DFT results

formula, symmetry, case, functional, theoretical energy gap [eV], experiment
palladium platinum antimonide Pd2Pt5Sb, "Pbam, #55", -, r2SCAN, 0.0, -
magnesium cyanamide (MgCN2), "R-3m, #166", -, DD-r2SCANH, 6.6, -
cobalt palladium selenide CoPdSe4, "P2_1/c, #14", -, HSE06, 0.0, -
lithium indium tungstate (LiInW2O8), "C2/c, #15", -, r2SCAN, 3.6, -
lanthanum nickel arsenide LaNiAs2, "P4/nmm, #129", "(100)-oriented surface, 5.9 Å thick", HSE12, 0.0, -
WxMo1−xS2 (x = 0.5), "P6_3/mmc, #194", random-alloy phase, HSE06, 1.5, "undoped W0.5Mo0.5S2 (alloy, P63/mmc): band gap 1.4 eV (photoluminescence at ambient conditions)"
calcium molybdenum nitride CaMoN3, "C2/m, #12", -, G0W0 with spin-orbit coupling, 1.7, -
ordered Mg0.25Cd0.75Te, "I-42m, #121", -, HSE06, 2.0, -
Li3Ce3NpS8, R-3m, -, HSE06, 2.6, -
cadmium silicon phosphide (CdSiP2), "Pna2_1, #33", -, HSEsol, 2.3, "CdSiP2 (chalcopyrite, I-42d): band gap 2.1 eV (77 K, pseudodirect)"
AlSiO3, P-31m, -, DD-PBE0+SOC, 8.4, -
lithium strontium mercury fluoride LiSrHg2F8, "P-1, #2", -, HSE06, 0.0, -
barium zinc selenide Ba3ZnSe4, "R-3c, #167", -, DD-PBE0, 2.7, -
silver copper sulfide AgCu3S2, "Ibam, #72", -, HSE06, 1.7, -
C10H10AgF6N4PS, "P2_12_12, #18", -, HSE06, 4.0, -
Ba1 Bi1 Mg2 Sb1, "Cm, #8", -, HSE06, 1.2, -